Computed values

Task: estimate the PBE0 result for alpha-Co₂SiO₄.
Answer: bulk modulus 147 GPa
Experiment gives it a bulk modulus of 148 GPa.

Task: estimate the r²SCAN result for HfNbGa2 in Amm2.
Answer: bulk modulus 149 GPa

Q: What does r²SCAN give for zircon-type LuVO₄ in I4₁/amd, No. 141?
A: The bulk modulus is 151 GPa.
Measurements on it find a bulk modulus of 147 GPa (powder, high-pressure X-ray diffraction in methanol-ethanol).

Task: estimate the r2SCAN+U result for Ruddlesden–Popper Sr₂FeO₃F.
Answer: bulk modulus 109 GPa

Q: What does revPBE+D3 give for eitelite Na₂Mg(CO₃)₂?
A: The bulk modulus is 68 GPa.
When it is measured, the bulk modulus is 71.1 GPa (single crystal, synchrotron single-crystal XRD in a diamond-anvil cell to 13.7 GPa).

Task: estimate the r²SCAN result for Ba2NiSn6 in P-3m1.
Answer: bulk modulus 32 GPa

Q: What does GGA-PBEsol give for triclinic Cu₂CdGeSe₃S in P1, No. 1?
A: The bulk modulus is 68 GPa.

Q: What does r2SCAN+rVV10 give for Mg2Cd3TeS4 in Cm?
A: The bulk modulus is 56 GPa.

Task: estimate the r²SCAN result for tetragonal Ba₃Sc₂O₇ in I4/mmm, No. 139.
Answer: bulk modulus 107 GPa

Q: What does PET-MAD-S 1.6 (machine-learned potential) give for orthorhombic Zr₂Ta₃Al in Cmmm, No. 65?
A: The bulk modulus is 126 GPa.

Q: What does r2SCAN+U give for tetragonal Mn₂MoO₅ in I4₁/amd, No. 141?
A: The bulk modulus is 95 GPa.

Task: estimate the r²SCAN result for Ca2ZnIrO6 in P21/c.
Answer: bulk modulus 154 GPa

Q: What does r²SCAN give for hexagonal Sc₃CoIn₃Sn₂ in P6̄2m, No. 189?
A: The bulk modulus is 75 GPa.

Task: estimate the GGA-PBEsol result for monoclinic Pt₃S₂Se₂Te₂ in C2/m, No. 12.
Answer: bulk modulus 47 GPa

Q: What does r²SCAN give for tetragonal La₂NiIn₈ in P4/mmm, No. 123?
A: The bulk modulus is 61 GPa.

Task: estimate the r²SCAN result for SrMg2IrZn in P4/mmm.
Answer: bulk modulus 60 GPa